{"formula": "rhombohedral lead metastannate", "sg": "R-3, rhombohedral", "case": "at 6 GPa", "xc": "HSE06", "theoretical band gap [eV]": 3.63, "experiment": "PbSnO3 (Fd-3m) at ambient pressure: band gap 2.8 eV (powder, UV-vis diffuse reflectance)"}
{"formula": "MnV3(PO4)6", "sg": "P1", "xc": "HSE06", "theoretical band gap [eV]": 2.08}
{"formula": "tetradymite-type Hf2PTe2", "sg": "R-3m, rhombohedral", "xc": "r2SCAN+D3(BJ)-ATM", "theoretical band gap [eV]": 0.00}
{"formula": "C11H13N2O2PS", "sg": "P-1", "xc": "HSE06", "theoretical band gap [eV]": 4.03}
{"formula": "NiCo4", "sg": "I4/mmm", "xc": "MS0", "theoretical band gap [eV]": 0.00}
{"formula": "rhombohedral NiTi2V3", "sg": "R-3m, rhombohedral", "xc": "HSE12", "theoretical band gap [eV]": 0.00}
{"formula": "AgCdAlTe3", "sg": "Cm", "xc": "GW (G0W0 from r2SCAN)", "theoretical band gap [eV]": 1.55}
{"formula": "monoclinic S2Se4TeZn7", "sg": "Cm, monoclinic", "case": "+5.4% [001]/[010] shear strain", "xc": "LDA", "theoretical band gap [eV]": 0.77}